- calcium aluminum germanide Ca₂AlGe₂ (P4/mbm): r2SCAN absorption of a small sphere in water (400 to 700 nm) 13 μm²/μm³, absorption of a small sphere in water (700 to 1350 nm) 6.3 μm²/μm³
- hexagonal perovskite Ba₅Ta₄O₁₅: r2SCAN volume 14 Å³/atom; vs lab value: volume = 14.23 Å³/atom (diffraction)
- scandium zinc sulfide Sc₂ZnS (Cmcm): r2SCAN (remark: metallic, and in good metals electrons carry most of the heat) bulk over shear modulus 1.80, longitudinal sound speed 6.16 km/s, transverse sound speed 3.48 km/s, mean sound speed 3.87 km/s, Debye temperature 436 K, minimum lattice thermal conductivity 1.0 W/(m K)
- aluminium arsenide (AlAs), interstitial Mo (Moᵢ) diffusion, net charge 0: HSE06 (remark: At the highest saddle the closed shell isn't the lowest electronic state; If the spin changes on the way, to 4 unpaired electrons, the barrier in r2SCAN could be as low as 2.25 eV; If the spin changes on the way, to 4 unpaired electrons, the barrier in HSE06 could be as low as 2.22 eV; If the spin changes on the way, to 2 unpaired electrons, the barrier in r2SCAN in the smaller cell could be as low as 2.72 eV) migration barrier (in all three dimensions) 3.24 eV
- lanthanum rhodium antimonide LaRhSb (I4₁md): r2SCAN+rVV10 field gradient Vzz (La) -7.38 ×10²¹ V/m², field gradient's asymmetry (La) 0.36, quadrupole coupling size (La) 36.7 MHz, highest NQR line (La) 7.77 MHz, field gradient Vzz (Rh) 11.4 ×10²¹ V/m², field gradient's asymmetry (Rh) 0.49
- Y2Au3Zn4Ga (P-4m2): r2SCAN states at the Fermi level per eV per atom of its element (Y 4d) 0.89, states at the Fermi level per eV per atom of its element (Au 5d) 0.083, states at the Fermi level per eV per atom of its element (Zn 3d) 0.010, states at the Fermi level per eV per atom of its element (Ga 4s) 0.042, states at the Fermi level per eV per atom of its element (Ga 4p) 0.50
- calcium hydride iodide (CaHI) (P4/nmm), isolated sheet, 2 layers: HSE06+D3 height between the outermost atoms 14.67 Å, mean spacing of the layers 9.045 Å
- barium zirconium oxide Ba₆ZrO₈ (Fm3̄m): HSE06 computed least direct gap 4.00 eV, computed band gap with spin-orbit coupling 3.93 eV